Calculated properties

Calculations on Co2Si(001) on MgNb2O6(010) with r²SCAN+rVV10 yield a shortest film–substrate distance of 1.73 angstrom and a potential step due to the interface dipole of 0.209 eV.
Calculations on MgS5Cl4 (space group P1, No. 1) with a hybrid's calculation of manganese's light (HSE06 ΔSCF on r²SCAN+U's structure, scaled to measurement) yield a Mn²⁺ photoluminescence (PL) energy of 2.24 eV.
Calculations on FeAu2 (space group I4/mmm, No. 139) with r2SCAN (remark: metallic, and in good metals electrons carry most of the heat) yield a K/G of 4.64, a longitudinal sound velocity vL of 3.50 km/s, a shear wave velocity of 1.43 km/s, an average sound speed v_avg of 1.62 km/s, a ΘD of 192 K and a minimum lattice thermal conductivity of 0.56 W/m·K.
Calculations on HgGaTeI (space group P3m1, No. 156) with PET-OMat-S+D3(BJ) (machine-learned potential) yield a G_Hill of 11.91 GPa, a VRH-averaged elastic modulus E of 30.07 GPa, an elastic tensor component C11 of 48.21 GPa, an elastic tensor component C12 of 13.38 GPa, an elastic tensor component C13 of 10.57 GPa and an elastic tensor component C33 of 30.08 GPa.
Calculations on BiAlO3(11-20) on AlP(110) with r²SCAN+rVV10 yield a shortest film–substrate distance of 1.74 angstrom.
Calculations on holes in the valence band of Sr3Al4O9 (space group P-1, No. 2) with r²SCAN + SOC (remark: The holes are so heavy that they may hop rather than move in bands, which the calculation assumes) yield a Seebeck coefficient (1e+18 cm⁻³ doping, 600 K) of 811 uV/K, a Seebeck coefficient (1e+19 cm⁻³ doping, 600 K) of 612 uV/K, a Seebeck coefficient (1e+20 cm⁻³ doping, 600 K) of 414 uV/K and a Seebeck coefficient (1e+21 cm⁻³ doping, 600 K) of 216 uV/K.
With r2SCAN, we obtain for moissanite-6H (SiC) (at 600 K) a cutoff frequency for 50% of the phonon heat transport of 199 cm^-1 and a cutoff frequency for 90% of the phonon heat transport of 396 cm^-1.
Calculations on CaAsP (space group Cc, No. 9) with r²SCAN + SOC yield a spin splitting of the valence band of 8 meV and a spin-orbit-induced spin splitting in the conduction band of 6 meV.